Computed values

Formula; Symmetry; System; Method; Result; expt.
Mn2HPO3F2; #62; temp. 300 K; r2SCAN+U; "50% thermal conductivity accumulation frequency at 100 nm grain size 63 1/cm; 90% thermal conductivity accumulation frequency at 100 nm grain size 193 1/cm"; -
Mo10Si5P; #5; -; r2SCAN meta-GGA; "a 10.79 Å; b 9.618 Å; lattice constant c 4.885 Å"; -
Co2AsO5H; #58; -; r2SCAN+U; "shear modulus μ 36.4 GPa; Young modulus 96.4 GPa; ν 0.32; mass density 4.20 g cm⁻³; inverse volume compressibility 88.0 GPa; AU 0.57"; -
ZnCdMg30O32; #123; -; r2SCANh; V/N 9.4 Å^3/atom; -
CaCuSF; P4/nmm; electrons; HSE06+SOC; "Seebeck coefficient S at T = 900 K and doping concentration 1e+18 cm⁻³ -513 μV/K; Seebeck coefficient S at T = 900 K and doping concentration 1e+19 cm⁻³ -317 μV/K; Seebeck coefficient S at T = 900 K and doping concentration 1e+20 cm⁻³ -141 μV/K"; -
interface of In0.25Al0.75As0.375P0.625 with GaAs (substrate: GaAs(001)); -; -; HSE06+SOC; "valence-band edge of In0.25Al0.75As0.375P0.625 above that of GaAs -0.661 eV; theoretical bandgap of In0.25Al0.75As0.375P0.625 1.984 eV; theoretical bandgap of GaAs 1.304 eV"; -
Sc4Ni3Pd; R-3m; -; r2SCAN meta-GGA; "second-order elastic constant C11 179 GPa; second-order elastic constant C12 88.0 GPa; second-order elastic constant C13 85.4 GPa; second-order elastic constant C33 180 GPa; second-order elastic constant C44 45.0 GPa; second-order elastic constant C14 -2.1 GPa"; -
Bi2Au2O2SSe; #99; -; rVV10; V/N 19.4 Å^3/atom; -
CuScW2O8; P-1; electrons; HSE06+SOC; "Seebeck coefficient S at T = 900 K and doping concentration 1e+18 cm⁻³ -782 μV/K; Seebeck coefficient S at T = 900 K and doping concentration 1e+19 cm⁻³ -584 μV/K; Seebeck coefficient S at T = 900 K and doping concentration 1e+20 cm⁻³ -386 μV/K; Seebeck coefficient S at T = 900 K and doping concentration 1e+21 cm⁻³ -193 μV/K"; -
Ta2VRu5B2; P4/mbm; -; r2SCAN meta-GGA; "density of states at the Fermi energy including spin-orbit interaction 0.24 per eV per atom; cohesive energy with SOC 6.84 eV atom⁻¹"; -
Sr2Pd3GaSi4; P-4m2; -; r2SCAN meta-GGA; "second-order elastic constant C11 161 GPa; second-order elastic constant C12 51.1 GPa; second-order elastic constant C13 77.1 GPa; second-order elastic constant C33 151 GPa; second-order elastic constant C44 51.1 GPa; second-order elastic constant C66 29.3 GPa"; -
Au3MnS4; #121; -; GGA-PBEsol; V/N 20.2 Å^3/atom; -
Co2CaSiP; #107; -; r2SCAN meta-GGA; "EFG tensor eigenvalue Vzz for Ca -1.33 ×10²¹ V/m²; EFG asymmetry parameter η at the Ca site 0.13; abs(CQ) for Ca 1.31 MHz; max. NQR freq. (Ca) 0.280 MHz; EFG tensor eigenvalue Vzz for Co -2.71 ×10²¹ V/m²; EFG asymmetry parameter η at the Co site 0.62"; -
C3H6S; #14; pressurized to 3 GPa; HSE06+D3(BJ); electron effective mass 2.33 m₀; -
tetragonal PdHg (111) on top of rhombohedral Ga3PO7 (11-20); -; -; r2SCAN+rVV10; "shortest distance across the interface 2.21 Å; potential step due to the interface dipole -1.03 eV"; -
YLa3Te6; #14; -; r2SCAN+rVV10; "electron effective mass in a direction tilted 3 degrees from the a axis 0.83 m₀; me* (3° from c*) 1.2 m₀; effective mass of electrons along the crystallographic b axis 1.9 m₀"; -
CoLa2C; #71; -; r2SCAN+rVV10; highest spin moment in any atom-centred sphere 0.45 Bohr magnetons; -
3R-GaSe; -; -; HSE06 hybrid DFT; "theoretical lowest direct bandgap 1.84 eV; theoretical Eg (with SOC) 1.82 eV"; band gap = 2.0 eV
SnBa2Te2S2; #11; temp. 600 K; r2SCAN+rVV10; "κL along a 0.39 W/m·K; lattice thermal conductivity along the b axis 0.42 W/m·K; c-axis phonon thermal conductivity kph 0.44 W/m·K"; -
Be2TeSe; #115; electrons; HSE06+SOC; "max. power factor/τ (Seebeck magnitude ≥ 100 μV/K, T = 300 K) 2.7 ×10¹⁰ W/(m K² s); max. power factor/τ (Seebeck magnitude ≥ 100 μV/K, T = 600 K) 14 ×10¹⁰ W/(m K² s); max. power factor/τ (Seebeck magnitude ≥ 100 μV/K, T = 900 K) 36 ×10¹⁰ W/(m K² s)"; -
interface of PbHf0.75Ti0.25O3 with Ca0.5Pb0.5Sn0.5Ti0.5O3 (substrate: Ca0.5Pb0.5Sn0.5Ti0.5O3(001)); -; -; a dielectric-dependent hybrid+SOC; "valence-band edge of PbHf0.75Ti0.25O3 above that of Ca0.5Pb0.5Sn0.5Ti0.5O3 -0.169 eV; theoretical bandgap of PbHf0.75Ti0.25O3 2.854 eV; theoretical bandgap of Ca0.5Pb0.5Sn0.5Ti0.5O3 3.414 eV"; -
KNaTeO3·3H2O; #159; -; r2SCAN meta-GGA; "band gap pressure coefficient 28.0 meV/GPa; theoretical volume deformation potential of the band gap aV -0.80 eV; theoretical direct band gap deformation potential ∂Eg,dir/∂ln V -0.88 eV; inverse volume compressibility 28.6 GPa"; -
In2Ni4Au3; #12; (001) biaxial strain, ε = +1%; GGA-PBEsol; V/N 14.7 Å^3/atom; -
VInO4; #12; -; DD-RSH-CAM with spin-orbit coupling; theoretical excess of the smallest direct bandgap over the fundamental bandgap at the DD-RSH-CAM level 0.17 eV; -